For sodium (Na), the ionization energy is 5.14 eV. The ionization energy of the hafnium (Hf) atom is 6.83 eV. The element erbium (Er) has an ionization energy of 6.11 eV. The measured ionization energy of molybdenum (Mo) is 7.09 eV. Nitrogen (N)'s ionization energy is 14.53 eV. What is the ionization energy of radon (Rn)? It is 10.75 eV.